Computed values

Mg2 Sc5 [I4/mmm] | r2SCAN | G 34.8 GPa | Young's modulus E 85.1 GPa | Poisson's ratio ν 0.22 | ρ 2.66 g/cm³ | bulk modulus under hydrostatic loading 51.2 GPa | elastic anisotropy (universal index) 1.6
BaSe [R3m] | r2SCAN | electronic band gap at the r2SCAN level without SOC 2.41 eV [observed: BaSe (Fm-3m): band gap = 3.6 eV]
RbLaCdTe3 [Cmcm] | HSE06 | computed energy gap 2.38 eV
Be1 Cd1 Se2 [Pna2<sub>1</sub>], N<sub>Se</sub>, 4a site (0.05, 0.6, 0.66), most favorable growth conditions for the defect | r2SCAN with HSE06 band edges | formation energy at the VBM for charge state +1 3.14 eV | formation energy at the VBM for charge state -1 3.54 eV
CsPbF<sub>3</sub>(100) [Pm-3m] on a BaSnO<sub>3</sub>(100) [Pm-3m] substrate, coincidence cell 2 | r2SCAN+rVV10 | ideal work of separation (W<sub>sep</sub>) 1.24 J/m² | shortest distance across the interface 2.06 angstrom | interface dipole (ID) -2.76 eV
Cu1 Pu1 S4 Sr1 [P2<sub>1</sub>/m] | r2SCAN | J<sub>s</sub> 0.33 T | spin polarization ratio at the Fermi level 77 %
Be3 Hg1 Mg1 Te6 Zn1 [Cm] | HSE06 | computed energy gap 1.63 eV
Ag1 O3 Y1 [Pbcm] | r2SCAN (remark: without LO-TO splitting) | highest phonon wavenumber at q = 0 (without LO–TO splitting) 682 cm-1
Ag1 Te2 Y1 [P-42<sub>1</sub>m] | BEEF-vdW | K<sub>0</sub> 39 GPa
Ga2 In1 Zn2 [P4/mbm] | r2SCAN | unsigned quadrupole coupling constant (QCC) of In 67.2 MHz | max. NQR freq. (In) 11.2 MHz | main component V<sub>zz</sub> of the EFG tensor at Ga -4.06 ×10²¹ V/m² | asymmetry parameter η of the Ga EFG tensor 0.66 | unsigned quadrupole coupling constant (QCC) of Ga 16.8 MHz | max. NQR freq. (Ga) 8.99 MHz
As2 Ca1 Cu1 [Pnma] | r2SCAN with the coupling to phonons | γ (r2SCAN) 7.41 mJ/(mol K²)
TaZr on amorphous HfO2 | r2SCAN (remark: a learned potential made the glass; this method failed a lab check: effective work function on HfO₂) | effective work function 3.56 eV
P-6m2 MoP(10-11) on I4/mcm Ba3TiS5(001) | r2SCAN+rVV10 (remark: this method failed a lab check: work of separation) | ideal work of separation (W<sub>sep</sub>) 1.06 J/m²
C6H16N6O10Zn [C2/c] | r2SCAN+rVV10 | E<sub>form</sub> -0.81 eV per atom
Li2 Si2 Sr1 Zn2 [R-3m], (01-15) face | r2SCAN | E<sub>vac</sub> − E<sub>F</sub> 2.95 eV
Ba2 Pt4 Sn1 Zn3 [P-4m2] | r2SCAN | number of 5s electrons per tin atom in filled states 1.6 | Sn 5s-band center vs. E<sub>F</sub> (occupied states) -7.54 eV | number of 5p electrons per tin atom in filled states 3.0 | Sn 5p-band center vs. E<sub>F</sub> (occupied states) -3.45 eV
orthorhombic calcium chloride [Pnnm] | r2SCAN+rVV10 | computed direct gap E<sub>g</sub>^dir 6.03 eV [observed: band gap = 10.5 eV (single crystal, XPS and quantum yield)]
Mn1 Na1 O4 V1 [Cmcm] | r2SCAN+U shifted to the HSE06 gap | direct optical absorption onset E<sub>onset</sub> at 1 μm⁻¹ 3.82 eV | computed absorption onset relative to the band gap 0.03 eV | direct optical absorption onset E<sub>onset</sub> at 10 μm⁻¹ 3.85 eV | direct contribution to the absorption coefficient at 589 nm 0.00 per μm | ideal solar cell efficiency for a 0.5 μm thick absorber with direct absorption only 0.2 %
Ba1 O3 Sm2 [P-3m1], fixed BaLa<sub>2</sub>O<sub>3</sub> cell | HSE06 (remark: doubtful: the cell isn't fully relaxed) | computed energy gap 0.00 eV
BeS (beryllium sulfide) [P-3m1] | r2SCAN+rVV10 shifted to the HSE06 gap | RI at 589 nm (polarization ⊥ c) 2.20 | refractive index along the c axis at 589 nm 2.18
orthorhombic dicalcium silicide, N<sub>Si</sub> | r2SCAN with HSE06 band edges | (+/0) donor level above the valence band 0.18 eV | (+/0) donor level below the conduction band 0.53 eV
Al2 Ba1 Pd1 Pt1 [Cmme], (110) face, film 4.5 angstroms in thickness | r2SCAN (remark: doubtful) | mean density of states in a window of roughly ±0.2 eV centred on E<sub>F</sub> 0.490 states/eV per atom
Co2 Pd3 [R-3m] | r2SCAN | K<sub>0</sub> 175 GPa
O6 Ru2 Sr1 [P-31m] | r2SCAN | magnetization M 0.00 μB/atom